Calculated properties

BEEF-vdW run on Li2H6PtO6 (space group P-3) finished: average volume per atom = 8.1 Å^3/atom
r²SCAN run on Ni3Pt4B2 (space group C2/m) finished: average volume per atom = 11.9 Å^3/atom
r²SCAN+rVV10 run on Ba7Cu2Bi (space group Cmc21) finished: average volume per atom = 44.6 Å^3/atom
r²SCAN run on MgBa2N2 (space group I4/mmm) finished: average volume per atom = 23.7 Å^3/atom
PET-OMat-S (machine-learned potential) run on NiCuCo2Mo4 (space group Pmm2), 1/1 superlattice finished: average volume per atom = 13.2 Å^3/atom
PBEsol+D3(BJ) run on HgTe (space group P6422) finished: average volume per atom = 29.4 Å^3/atom; vs measured: HgTe (F-43m): volume 33.50 Å³/atom (diffraction)
SevenNet-l3i5 (machine-learned potential) run on Sn2FeTaLa (space group Cmmm), 2/2 superlattice finished: average volume per atom = 22.8 Å^3/atom
optB88-vdW run on Fe2P-type Pd2Si finished: average volume per atom = 14.5 Å^3/atom; vs measured: volume 13.94 Å³/atom (diffraction)